When CaAcGaO4 in I4mm, no. 107 is calculated with r²SCAN, the density is 7.096 g/cm3, the mean nearest-neighbour distance is 2.100 Å, the unit-cell parameter a is 3.799 Å, the unit cell dimension c is 13.00 Å and the average nearest-neighbor distance at the 9-coordinate Ca site is 2.631 Å.
We ran r²SCAN on Rb2NiNp3O12 in R-3m, no. 166 and found that its cell volume per atom is 17.0 Å3/atom.
When non-crystalline SiAlON (34.2 at.% Si, 7.5 at.% Al, 15.7 at.% O and 42.6 at.% N) is calculated with r2SCAN+rVV10 (remark: a learned potential made the glass), the high-frequency relative permittivity (ε∞) is 3.64 and the zero-frequency dielectric constant is 7.79.
We ran r²SCAN on Zr2Pd3Pt3 in Pmmm, no. 47 and found that its compression modulus is 213 GPa.
We ran r²SCAN on AgBi2S3Cl in P21/m and found that its minimum bismuth–sulfur bond distance d_min is 2.59 Å, its minimum silver–sulfur bond distance d_min is 2.71 Å and its minimum bismuth–chlorine bond distance d_min is 3.01 Å.
We ran r²SCAN on Nb3Al3C in Fd-3m, no. 227 and found that its density is 6.01 g/cm3, its E_compound − E_competing phases is 36 meV per atom, its E_coh per atom is 5.89 eV/atom and its density of states at the Fermi level is 0.39 per eV per atom.
When HfGeS3 in R3c, no. 161 is calculated with HSE06, on the structure from r2SCAN+rVV10, of the electrons alone, at long wavelengths, the HSE06 birefringence is 0.182 and the n_HSE06 is 3.190.
When La4GeP2Se in P-1, no. 2 is calculated with PET-OMat-S (machine-learned potential), the compression modulus is 64 GPa.
When YAgZrS4 in Imma, no. 74 is calculated with r2SCAN shifted to the HSE06 gap, the n∞ is 2.66, the clamped-ion dielectric permittivity ε(∞) is 7.08, the n at 589 nm is 2.98, the birefringence in the long-wavelength limit is 0.056, the 589 nm birefringence is 0.026 and the optical absorption edge at 1 μm⁻¹ (direct transitions only) is 1.73 eV.
When K4AuICl2 in P2/m is calculated with HSE06, the calculated band gap is 3.64 eV.
We ran r²SCAN on Na2IrF6 in P42/mnm and found that its E above hull is 0.0 meV per atom, its E_coh per atom is 3.97 eV/atom, its density is 4.67 g/cm3, its DFT+SOC formation energy is -2.380 eV/atom and its E_coh with spin-orbit coupling is 3.91 eV/atom.
When C6H11NO3S in C2, no. 5 is calculated with r2SCAN+rVV10 shifted to the HSE06 gap, the refractive index at 589 nm nearly normal to the ab plane is 1.57, the refractive index along the b axis at 589 nm is 1.66 and the n (λ = 589 nm, E at 8° to a) is 1.67.
We ran r²SCAN on cobalt arsenide (CoAs) in P63/mmc, no. 194 and found that its logarithmic volume derivative of the magnetic moment is 11.0 and its bulk modulus is 145 GPa. Measurements on CoAs (MnP-type orthorhombic, Pnma) find a bulk modulus of 123 GPa (high-pressure diffraction).
When YCoFeO5 in P21/c, no. 14 is calculated with r2SCAN+U, the E above hull is 8 meV per atom and the density is 5.41 g/cm3.
We ran r2SCAN+U on KWF5 in C2/c, no. 15 and found that its average spin moment ms per W site including the moments it induces is 2 μ_B.
When Sr2LaGaSe5 in Cmc21 is calculated with r2SCAN+rVV10 shifted to the HSE06 gap, the refractive index at 589 nm for light polarized along a is 2.76, the refractive index along the b axis at 589 nm is 2.62 and the refractive index n in the crystallographic c direction at λ = 589 nm is 2.80.